Within DFT-HSE06, AlGa3O8Zn2 (space group R-3m, #166) is found to have a theoretical smallest direct gap of 4.881 eV.

AlInO3(100) surface (space group Pnma, #62) (film thickness 5.2 Å) was studied in DFT-HSE06, where its theoretical smallest direct gap equals 3.102 eV.

MgCdSi2P4 (space group I-4) (-2.4% biaxial strain in the (001) plane) was studied in TASK, where its theoretical smallest direct gap equals 2.509 eV.

MgZnO2 (space group Pmmn) (-0.75% biaxial strain in the (100) plane) was studied in DFT-r2SCAN, where its theoretical smallest direct gap equals 3.753 eV. In the lab, MgZnO2 (alloy, P63mc) shows a band gap of 4.5 eV (film).

Cl5F3Pd2 (space group Cm, #8) (ε_biax = -3.6% in the (001) plane, all other strains zero) was studied in PBE0 (remark: doubtful), where its theoretical smallest direct gap equals 2.012 eV.

Within DFT-HSE06, AsB4PSb2 (space group Pmm2, #25) (at 3 GPa) is found to have a theoretical smallest direct gap of 0.903 eV.

Al2In2P3Sb (space group R3m, #160) (lattice fixed to that of Ga2Al2P3Sb) was studied in DFT-HSE06, where its theoretical smallest direct gap equals 1.586 eV.

BaCa2ZnSi2O8 (space group P-3m1) was studied in DFT-PBEsol, where its theoretical smallest direct gap equals 4.516 eV.

Within LMBJ, Sr3BAsO3 (space group P63/mmc) is found to have a theoretical smallest direct gap of 3.402 eV.

Lu2S7Zr2 (space group Fd-3m, #227) was studied in vdW-DF2, where its theoretical smallest direct gap equals 0.496 eV.

Within rev-vdW-DF2, Ge2SeTe (space group Pmn21, #31) is found to have a theoretical smallest direct gap of 0.407 eV.

Within r²SCANh, SrZrN2 (space group I-42d) is found to have a theoretical smallest direct gap of 3.478 eV.

Within AM05, HgNa2S4Si (space group I-42m, #121) is found to have a theoretical smallest direct gap of 2.019 eV.

CdIn4P4S (space group R3m) (-1% biaxial strain in the (0001) plane) was studied in DFT-HSE06, where its theoretical smallest direct gap equals 1.361 eV, its energy relative to the unstrained structure equals 2.396 meV per atom and its avg. in-plane stress (+ = tension) equals -1.424 GPa.

Within OFR2, Ge3Sb2Se2Te4 (space group R3m, #160) (remark: doubtful: the gap is so narrow that the bands may be crossed or inverted) is found to have a theoretical smallest direct gap of 0.150 eV.

Rb2SbTe4Y (space group P2/m, #10) (lattice fixed to that of K2YSbTe4) was studied in evGW0@r²SCAN, where its theoretical smallest direct gap equals 2.083 eV.

C18H4F4N4S4 (space group P-1, #2) was studied in revM06, where its theoretical smallest direct gap equals 3.756 eV.

Within HSEsol+SOC, the (11-20) surface of Rb3OI (space group P63/mmc) (11.6 Å film) is found to have a theoretical smallest direct gap of 1.551 eV.

In2SSe (space group R3m, #160) was studied in r²SCAN+rVV10 (remark: doubtful: the gap is so narrow that the bands may be crossed or inverted), where its theoretical smallest direct gap equals 0.746 eV.

FrLiPo(100) surface (space group P4/nmm, #129) (film thickness 15.4 Å) was studied in HSE12s+SOC, where its theoretical smallest direct gap equals 1.254 eV.

Within HSE12, the (100) surface of Cu2InAlSe4 (space group I-42m) (11.3 Å film) is found to have a theoretical smallest direct gap of 1.635 eV.

Within rev-vdW-DF2, Lu2S3 (space group R-3m, #166) is found to have a theoretical smallest direct gap of 2.435 eV.

Within HISS, the (11-20) surface of LiBeAs (space group P63mc) (7.7 Å film) is found to have a theoretical smallest direct gap of 2.028 eV.

Within DFT-PBEsol, MgO3Ti (space group C2/m, #12) is found to have a theoretical smallest direct gap of 3.971 eV. In experiments on MgO3Ti (geikielite, R-3), the band gap is 3.7 eV.

Within DD-PBE0, BaSrRhH5 (space group Imm2) (-1.2% uniaxial strain along [100]) is found to have a theoretical smallest direct gap of 1.161 eV.

NaNbO2 (space group P63/mmc, #194) was studied in HSE06@PBE, where its theoretical smallest direct gap equals 2.539 eV.

Within HSEsol, C3Ge4Si (space group I-42m, #121) is found to have a theoretical smallest direct gap of 1.003 eV.

Within DFT-HSE06, HfS8Si2Ti (space group I-4m2, #119) (ε = -2.25% along [100], all other strain components zero) is found to have a theoretical smallest direct gap of 2.071 eV.

Within DSH, Ga3BP4 (space group P-4m2) (+2.25% biaxial strain in the (001) plane) is found to have a theoretical smallest direct gap of 1.511 eV.

C10H16N4O4 (space group P21/c, #14) was studied in GW (G₀W₀@PBEsol), where its theoretical smallest direct gap equals 6.000 eV.

Within HSE06@PBE, HfZr3S8 (space group C2/m) (+5.4% shear strain between [010] and [100]) is found to have a theoretical smallest direct gap of 1.936 eV.

CaGe2O5 (space group P-1, #2) was studied in DFT-HSE06, where its theoretical smallest direct gap equals 4.639 eV.